DFT-LDA gives SrMgCdN2 (I4mm) a near-Fermi-level density of states (DOS, window half-width ≈ 0.2 eV) of 0.060 states/eV per atom. r²SCAN+rVV10 predicts that Rb2LaThS4 (P2/m) has an imaginary part of the dielectric constant due to interband transitions at 3 eV of 0.47 and an imaginary part of the dielectric constant due to interband transitions at 5 eV of 6.5. r²SCAN+rVV10 gives Sr8Sb5I (I-4) a distance between the nearest strontium and antimony atoms of 3.26 Å and a distance between the nearest strontium and iodine atoms of 3.46 Å. r2SCAN meta-GGA predicts that the Nb 3d core level of Nb3Ni2Si (Fd-3m) (reference: niobium, in space group 229) has an EB referred to the Fermi level of 202.94 eV, a BE shift of 0.64 eV, an initial-state shift of 0.69 eV and a final-state contribution to the core-level shift of -0.04 eV. r²SCAN+U+rVV10 predicts that C12H18Fe3N4O18 (P-1) has an E_hull of 109 meV/atom and a D_calc of 2.24 g/cm3. r2SCAN meta-GGA gives Ca2Pt7AlAs3 (I-4m2) a density of states at the Fermi energy including spin-orbit interaction of 0.30 per eV per atom. r2SCAN meta-GGA predicts that NbCoSn half-Heusler has a cell volume per atom of 17.4 Å³ per atom. When it is measured, the volume is 17.57 Å³/atom (diffraction). r²SCAN+rVV10 gives monazite-type calcium sulfate a D_calc of 3.23 g/cm3, a ΔE vs. competing phases of 7 meV/atom and an energy of cohesion of 5.22 eV per atom. As measured, CaSO4 (Cmcm) has a cohesive energy of 4.9883 eV per atom (298 K, enthalpy of atomisation at 298.15 K). As measured, CaSO4 (orthorhombic, Cmcm) has a density of 2.96 g/cm³ (298 K). dielectric-dependent PBE0 predicts that a-SrTiO3 in contact with GaN (remark: a learned potential made the glass) has a computed Eg,ins of 5.746 eV. r²SCAN+rVV10 predicts that AgCdInSe3 (Cm) has a shear modulus of 12 GPa and a modulus of elasticity of 35 GPa. DFT (PBEsol) predicts that AuCu2Ag (I-4m2) has a K0 of 155 GPa. r²SCAN+rVV10 gives CsNaLaCl5 (C2/c) a Vzz at the Cs nucleus of 6.00 ×10²¹ V/m², a ηQ(Cs) of 0.89, a Cs quadrupolar coupling constant CQ (absolute value) of 0.498 MHz, a highest pure quadrupole resonance frequency of cesium of 0.098 MHz, a Vzz at the Na nucleus of 0.71 ×10²¹ V/m² and a ηQ(Na) of 0.49. r2SCAN meta-GGA predicts that Ti3NiPt2 (Cmmm) has a distance between the nearest titanium and nickel atoms of 2.70 Å and a distance between the nearest titanium and platinum atoms of 2.71 Å. r²SCAN+rVV10 gives La7BiSb2N2 (I4/mmm) a 5d orbital population per La atom (occupied states) of 2.0, a La 5d-band center vs. EF (occupied states) of -2.24 eV, a 4f orbital population per La atom (occupied states) of 0.2, a La 4f-band center vs. EF (occupied states) of -2.03 eV, a 6s orbital population per Bi atom (occupied states) of 1.5 and a Bi 6s-band center vs. EF (occupied states) of -11.27 eV. r2SCAN meta-GGA gives MgRhIr2B (P4/mmm) a cell volume per atom of 13.6 Å³ per atom. r²SCAN+rVV10 gives orthorhombic RuP2(010) on a hexagonal ScAl3C3(0001) substrate a work per unit area to separate the interface into two free surfaces of 1.40 J m-2 and a shortest film–substrate distance of 2.66 Å. r²SCAN+rVV10 predicts that tetragonal CsAgO(110) on a cubic CaSe(100) substrate has a work per unit area to separate the interface into two free surfaces of 0.374 J m-2, a shortest film–substrate distance of 2.32 Å and an interfacial dipole shift of -1.91 eV. r2SCAN meta-GGA predicts that orthorhombic tridymite (silica) (C2221) (+2.4% equibiaxial strain in (010)) has a computed direct gap Eg,dir of 6.247 eV. When unstrained SiO2 (P42/mnm) is measured, the optical gap is 8.75 eV (single crystal, 290 K, optical absorption threshold). r²SCAN+U predicts that Mg4V3O7 (I4/mmm) has a largest local moment of 2.18 μ_B, a magnetic polarization J of 0.00 T and an energy by which FM order is favored over the best competing order of -213 meV per magnetic atom. HSE06 hybrid DFT predicts that K on the Ba site in monoclinic barium disilicate (Wyckoff position 8f (0.16, 0.45, 0.44)) (remark: further charges may be stable) has an acceptor level (0/−) above Ev of 0.73 eV and an acceptor level (0/−) below Ec of 5.84 eV. r2SCAN meta-GGA predicts that PdPtF6 (P21/c) has an electron effective mass m* of 3.00 m_0. r²SCAN shifted to the HSE06 gap predicts that Ac2UO6 (Immm) has a photon energy at which the direct absorption coefficient reaches 1 μm⁻¹ of 3.42 eV, a computed absorption edge offset above Eg of 0.31 eV, a photon energy at which the direct absorption coefficient reaches 10 μm⁻¹ of 3.83 eV, a direct absorption coefficient at 589 nm of 0.00 per μm and an ideal solar cell efficiency for a 0.5 μm thick absorber with direct absorption only of 1.6 %. r2SCAN meta-GGA gives EuSn(AsO4)2 (C2/m) a computed electronic band gap Eg with SOC included of 0.00 eV. r2SCAN meta-GGA gives Sr2Cu3As4 (P-4m2) a density of states at the Fermi energy of 0.18 per eV per atom.